K2TlGaO4 (I-4) by HSE06 → calculated band gap 2.80 eV
tetragonal Na₅CoSeO₂ (P4/mmm, No. 123) by GW (G0W0@HSE06) → calculated band gap 2.00 eV
Ge<sub>4</sub>HfNb<sub>4</sub>Ti<sub>2</sub>Zr (Amm2), at 16 GPa by SCAN → calculated band gap 0.00 eV
F<sub>7</sub>Rb<sub>2</sub>TlV<sub>2</sub> (I4/mmm) by HSE06 → calculated band gap 2.86 eV
LuNi<sub>2</sub>Si<sub>2</sub> (I4/mmm), +2% uniaxial strain along [100] by HSE06 → calculated band gap 0.00 eV
3R-MoTe<sub>2</sub> by HSE06 → calculated band gap 1.25 eV; vs observed: MoTe2 (2H, P63/mmc): band gap = 1.0 eV
CuInS<sub>2</sub>SeSr (Cmcm) by SCAN0 → calculated band gap 2.09 eV
Al<sub>2</sub>O<sub>9</sub>SbSr<sub>3</sub> (P-3m1) by r2SCAN → calculated band gap 0.00 eV
6H-Ba<sub>4</sub>O<sub>9</sub>Ta<sub>2</sub> (P6<sub>3</sub>/m), +2.4% uniaxial strain along [1-100], other dimensions held by TASK → calculated band gap 5.42 eV
Mg<sub>2</sub>P<sub>2</sub>Se<sub>6</sub> (R-3) by HSE06 → calculated band gap 3.01 eV
V<sub>0.25</sub>Ti<sub>0.75</sub>O<sub>2</sub> (Pmma), random alloy by HSE06 → calculated band gap 2.22 eV
MgO<sub>3</sub>Zn<sub>2</sub> (I-4m2) by mBJ → calculated band gap 3.27 eV; vs observed: MgO3Zn2 (alloy, P63mc): band gap = 3.99 eV (film, optical transmission)
ordered CoGe<sub>0.75</sub>Si<sub>0.25</sub> (R3) by r2SCAN → calculated band gap 0.00 eV
AsSSe<sub>2</sub>Zn (P-1) by HSE06+D3(BJ) → calculated band gap 1.98 eV
Rb4N2Cl3 (C2/c) by HSE06 → calculated band gap 1.87 eV
Co<sub>3</sub>Cs<sub>2</sub>KSe<sub>6</sub> (C2/m), +2.4% biaxial strain in the (100) plane by HSE06 → calculated band gap 1.37 eV
LaNpO2Cl2 (P4mm) by r2SCAN+U → calculated band gap 1.89 eV
Ag<sub>2</sub>SiTe<sub>4</sub>Zn (I-4) by evGW0@r2SCAN → calculated band gap 1.61 eV
Ba<sub>2</sub>GdMoO<sub>6</sub> (I4/m) by HSE06 → calculated band gap 0.84 eV
BaLa<sub>4</sub>O<sub>13</sub>Si<sub>3</sub> (P6<sub>3</sub>) by HSE06 → calculated band gap 6.46 eV
Au<sub>4</sub>InSb<sub>3</sub> (Cmmm) by LDA → calculated band gap 0.00 eV
Rb2AuBr (R-3m) by DD-RSH-CAM → calculated band gap 4.22 eV
Rb4LaCe3S8 (R-3m) by r2SCAN+rVV10 → calculated band gap 0.84 eV
CGe<sub>2</sub>Si<sub>2</sub>Sn<sub>3</sub> (Cm) by LDA → calculated band gap 0.00 eV